Within r2SCAN with HSE06 band edges, zirconium on the strontium site (Zr(Sr)) in SrZr4(PO4)6 (space group R-3) is found to have a ZPL for capture of a valence-band hole (initial charge state +1) of 3.47 eV, a Franck-Condon shift dFC for capture of a hole by a center of charge +1 of 1.50 eV, a mean energy of the phonons coupled to hole capture by a centre of charge +1 of 64 meV, a classical nonradiative hole-trapping barrier (defect charge +1 before capture) of 0.65 eV, a peak emission energy Eem for hole capture at charge +1 (if radiative) of 1.97 eV and a free-to-bound emission linewidth at room temperature (hole capture in charge state +1) of 0.79 eV. Within r2SCAN+rVV10, F-43m GaSb(100) on I-42d CuAlTe2(001), fit 2 is found to have a distance between the closest film and substrate atoms of 2.51 Å. Ta2MnIn (space group P4/mmm) was studied in r2SCAN, where its average DOS within approximately ±0.2 eV of the Fermi level equals 0.576 states/eV per atom, its elastic tensor component C11 equals 365.3 GPa, its elastic tensor component C12 equals 88.38 GPa, its elastic tensor component C13 equals 94.35 GPa, its elastic tensor component C33 equals 259.2 GPa and its Voigt-Reuss-Hill Poisson ratio ν_VRH equals 0.305. Pd5AuH4 (space group C2/m) was studied in r2SCAN, where its distance between the nearest palladium and hydrogen atoms equals 1.74 Å and its distance between the nearest palladium and gold atoms equals 2.87 Å. NaBiHf2O6 (space group Imm2) (-2% uniaxial strain along [001]) was studied in HSE06, where its lowest optical-branch frequency at the BZ center (negative for an imaginary mode) equals 32.48 cm⁻¹. Within r2SCAN, YRh4ZnGa2 (space group P4/mmm) is found to have an optical reflectivity R at 450 nm of 45 %, an optical reflectivity R at 550 nm of 54 %, an optical reflectivity R at 633 nm of 49 % and an optical reflectivity R at 650 nm of 49 %. Within r2SCAN, Cu2PdO4 (space group P-1) is found to have a m*h (27° off [1−10]) of 1.6 m0, a m*h (21° off [11−1]) of 3.0 m0 and a hole effective mass at 9° from the c axis of 10 m0. Within r2SCAN, Ga2GeO5 (space group Pnnm) is found to have a ΔEf of -2.00 eV/atom. BaCaZn2O4 (space group Cm) was studied in r2SCAN, where its ΔEf equals -2.27 eV/atom. Conduction-band electrons in Y2ZnS4 thiospinel was studied in r2SCAN+SOC, where its peak relaxation-time-normalized power factor at room temperature equals 2.1 ×10¹⁰ W/(m K² s), its peak relaxation-time-normalized power factor at 600 K equals 5.7 ×10¹⁰ W/(m K² s) and its peak relaxation-time-normalized power factor at 900 K equals 10 ×10¹⁰ W/(m K² s). Within r2SCAN+U, Fe3Si2O8 (space group P21/c) is found to have a largest local spin moment inside an integration sphere of 3.98 μ_B, an avg. spin splitting (VBM − 1 eV to VBM) of 0.007 eV, an average spin splitting within 1 eV above the conduction band minimum of 0.006 eV and a ΔE (lowest non-altermagnetic order minus lowest altermagnetic order) of 3.8 meV per magnetic atom. Within r2SCAN+rVV10, Ba3ScBi3 (space group P21/c) is found to have an elastic constant C11 of 49.8 GPa, an elastic constant C12 of 20.8 GPa, an elastic constant C13 of 19.2 GPa, an elastic constant C22 of 40.5 GPa, an elastic constant C23 of 19.6 GPa and an elastic constant C33 of 49.2 GPa. CuAu5 (space group Cmmm) was studied in r2SCAN, where its interband part of Im ε(ω) at a photon energy of 3 eV equals 7.4 and its interband part of Im ε(ω) at a photon energy of 5 eV equals 4.6. Within r2SCAN+rVV10, SiAsTe3 (space group R-3) is found to have a ΔEf of -0.05 eV/atom. A vacancy on the cadmium sublattice (V(Cd)) in ordered CdTe0.75Se0.25 (space group P-43m) was studied in r2SCAN+rVV10 with HSE06 band edges, where its zero-phonon line for electron capture in charge state -1 equals 0.76 eV, its Franck–Condon relaxation energy on electron trapping by the -1 charge state equals 0.35 eV, its average phonon energy for electron capture in charge state -1 equals 11 meV, its lower-bound Huang-Rhys factor for capture of an electron by the defect with charge -1 equals 31.6, its classical barrier for electron capture by multiphonon emission at a center of charge -1 equals 0.12 eV and its peak photon energy emitted if electron capture by the -1 charge state is radiative equals 0.41 eV. Within HSE06, kappa-Co3AlC (space group Pm-3m) (remark: doubtful: the cells may be in different spin or electronic states, so their differences needn't come from the stated change) is found to have a lowest optical-branch frequency at the BZ center (negative for an imaginary mode) of 204.0 cm⁻¹. A neutral Y interstitial in Y8C4Bi (space group C2/m) (26-atom cell) was studied in r2SCAN, where its average DOS within approximately ±0.4 eV of the Fermi level equals 0.699 states/eV per atom. LaPt3Zn2 (space group P6/mmm) was studied in r2SCAN, where its cell volume per atom equals 18.0 Å³ per atom. A (10-10)-oriented surface of BiGaTeO6 (space group P312) (BiO2 termination above Te, from the bulk band edges) was studied in r2SCAN, where its E_vac − E_VBM equals 5.90 eV. Within r2SCAN+rVV10, NaGaP2Se6 (space group P-31c) is found to have a distance between the nearest phosphorus and selenium atoms of 2.20 Å, a distance between the nearest gallium and selenium atoms of 2.63 Å and a distance between the nearest sodium and selenium atoms of 2.94 Å. Within HSE06, CoSi (space group Pnma) (+1.2% biaxial strain in the (001) plane) (remark: without LO-TO splitting) is found to have a highest-frequency Γ mode without LO–TO splitting of 423 cm⁻¹. Experimentally, unstrained CoSi (B20 cubic, P213) has a highest zone-centre phonon of 423.4 cm⁻¹ (single crystal, 40 K, inelastic neutron scattering). ordered Cd0.5Zn0.5Se (space group P-4m2) was studied in r2SCAN+rVV10, where its rms thermal displacement of Cd atoms parallel to c at 298 K equals 0.131 Å, its root-mean-square displacement of cadmium perpendicular to the c axis at 298 K equals 0.137 Å, its rms thermal displacement of Zn atoms parallel to c at 298 K equals 0.128 Å, its root-mean-square displacement of zinc perpendicular to the c axis at 298 K equals 0.126 Å, its rms thermal displacement of Se atoms parallel to c at 298 K equals 0.114 Å and its root-mean-square displacement of selenium perpendicular to the c axis at 298 K equals 0.114 Å. Within HSE06, ScHf4Ti (space group Amm2) (-2.4% biaxial strain in the (100) plane) is found to have a cell volume per atom of 21.3 Å³ per atom. NbCo3 (space group I4/mmm) (at 6 GPa) was studied in optPBE-vdW, where its net spin moment equals 0.38 μB per atom. Experimentally, NbCo3 (C15, Fd-3m) at ambient pressure has a saturation moment per atom of 0.128 μB.